First-principles data

We ran PET-OMAD-S (machine-learned potential) on tetragonal PtPd4Mg5 [P4/mmm, no. 123] ([100]–[001] shear strain: +2.25%) and found that its energy relative to the unstrained structure is 1.706 meV atom⁻¹ and its shear stress component is 1.559 GPa.

We ran r2SCAN with HSE06 band edges on substitutional Zr on the Pr site in monoclinic Ho3PrS6 [P21/m, no. 11] (remark: further charges may be stable) and found that its photoluminescence linewidth at 300 K for recombination of a valence-band hole with the defect in charge state 0 is 0.31 eV.

We ran r2SCAN + SOC on n-type carriers in monoclinic tin sesquisulfide (Sn2S3) [P21/m, no. 11] (remark: The undoped crystal's own electrons and holes change the coefficient by 10 μV/K or more up to 10¹⁸ per cm³ at 600 K and up to 10¹⁹ at 900 K, and the second set's often at heavier doping and lower temperature too. Those values hang on the gap, and on giving electrons and holes the same relaxation time. r2SCAN usually makes a gap too narrow. HSE06 gives these bands a gap of 0.95 eV) and found that its maximum PF/τ at 300 K is 12 ×10¹⁰ W/(m K² s), its maximum PF/τ at 600 K is 38 ×10¹⁰ W/(m K² s) and its maximum PF/τ at 900 K is 62 ×10¹⁰ W/(m K² s).

When tetragonal AuAgHf [P4/mmm, no. 123] is calculated with r2SCAN, the formation energy from the elements is -0.3 eV/atom.

We ran r2SCAN on ScMgAgAl [F-43m] and found that its plasma frequency is 5.26 eV, its Fermi velocity vF (rms) is 7.58 ×10⁵ m/s and its ρ0λ product is 13.6 ×10⁻¹⁶ Ω m².

We ran r2SCAN on orthorhombic RuPtO4 [Cmmm, no. 65] and found that its B0 is 264 GPa.

When orthorhombic AgH2OCl [Pmma, no. 51] (-2% biaxial strain parallel to (001)) is calculated with DD-r2SCANH, the onset energy of strong light absorption (abs. coeff. 10/μm) is 6.452 eV, the reflectance at 589 nm is 6.828 %, the index of refraction n for 589 nm light is 1.708, the imaginary refractive index (589 nm) is 0.000, the index of refraction n for 193 nm light is 2.116 and the imaginary refractive index (193 nm) is 0.143.

When monoclinic ordered Mn2Ga0.5Al2.5 [C2/m, no. 12] is calculated with r2SCAN, the elastic constant C44 is 70.3 GPa, the elastic constant C55 is 69.2 GPa, the elastic constant C66 is 60.0 GPa, the elastic constant C15 is -12.3 GPa, the elastic constant C25 is -17.2 GPa and the elastic constant C35 is 14.8 GPa.

We ran r2SCAN+rVV10 on orthorhombic SnAgLiBr4 [Imma, no. 74] and found that its Li-site Vzz is -0.045 ×10²¹ V/m², its EFG asymmetry parameter η at the Li site is 0.52, its Li NQCC (absolute value) is 0.044 MHz, its highest ν_NQR(Li) is 0.023 MHz, its Ag-site Vzz is 3.18 ×10²¹ V/m² and its EFG asymmetry parameter η at the Ag site is 0.16.

We ran r2SCAN+U on trigonal Pu2KCl6 [P-31m, no. 162] and found that its atomic volume is 34 Å³ per atom.

We ran LDA on tetragonal Al5Co4Ta [P4/mmm, no. 123] (remark: doubtful: it includes the strain energy of another functional's geometry) and found that its formation energy from the elements is -0.6 eV/atom.

We ran r2SCAN + SOC on n-type carriers in orthorhombic CdLi2SiS4 [Pmn21, no. 31] and found that its maximum PF/τ at 300 K is 5.6 ×10¹⁰ W/(m K² s), its maximum PF/τ at 600 K is 20 ×10¹⁰ W/(m K² s) and its maximum PF/τ at 900 K is 35 ×10¹⁰ W/(m K² s).

When rhombohedral NbSnPb2O6 [R3m, no. 160] is calculated with r2SCAN+rVV10, the density of states within about 0.2 eV of the Fermi energy is 0.283 states/eV per atom.

We ran HSE06 on monoclinic NpRh2Na2S6 [C2/m, no. 12] and found that its calculated smallest valence-to-conduction band separation at the same k-point is 2.11 eV.

When Li3MnFeO6 [C2] is calculated with HSE06, the magnitude of the largest Fe magnetic moment within atomic spheres is 2.70 μB and the magnitude of the largest Mn magnetic moment within atomic spheres is 2.60 μB.

When monoclinic AuSr2Ba4 [C2/m, no. 12] is calculated with r2SCAN (remark: metallic, and in good metals electrons carry most of the heat), the B/G is 1.92, the speed of sound (longitudinal) is 2.15 km/s, the speed of sound (transverse waves) is 1.19 km/s, the vm is 1.33 km/s, the TD is 103 K and the theoretical minimum κL is 0.17 W m-1 K-1.

When the Se vacancy in cubic ordered ZnTe0.25Se0.75 [P-43m, no. 215] (defect formation energy minimized over growth conditions) is calculated with r2SCAN+rVV10 with HSE06 band edges, the formation energy for EF in the middle of the band gap is 2.05 eV.

We ran HSE06 on BeB9O13(OH)3 [P1] and found that its calculated electronic band gap is 9.4 eV.

When electrons in BeSnP2 [I-42d] is calculated with r2SCAN + SOC, the maximum PF/τ at 300 K is 8.5 ×10¹⁰ W/(m K² s), the maximum PF/τ at 600 K is 33 ×10¹⁰ W/(m K² s) and the maximum PF/τ at 900 K is 71 ×10¹⁰ W/(m K² s).

We ran HSE06 on cubic antiperovskite Mg3SbN and found that its calculated smallest valence-to-conduction band separation at the same k-point is 1.56 eV. When Mg3SbN (Pm-3m) is measured, the smallest direct gap is 1.3 eV (film, 295 K, optical absorption onset).

We ran r2SCAN on tetragonal In4AuTi5 [P4/mmm, no. 123] and found that its total magnetic moment per atom is 0.0 Bohr magnetons per atom.

When tetragonal Bi2MgLa [P4/mmm, no. 123] is calculated with r2SCAN+rVV10, the distance between the nearest lanthanum and bismuth atoms is 3.38 Å and the distance between the nearest magnesium and bismuth atoms is 3.38 Å.

We ran r2SCAN on trigonal GaBaKF6 [P312, no. 149] and found that its formation energy from the elements is -3.4 eV/atom.

We ran r2SCAN on triclinic Cu5Bi2B4O14 [P-1, no. 2] and found that its log-log slope of magnetic moment versus volume is 0.04 and its bulk modulus B is 54.3 GPa.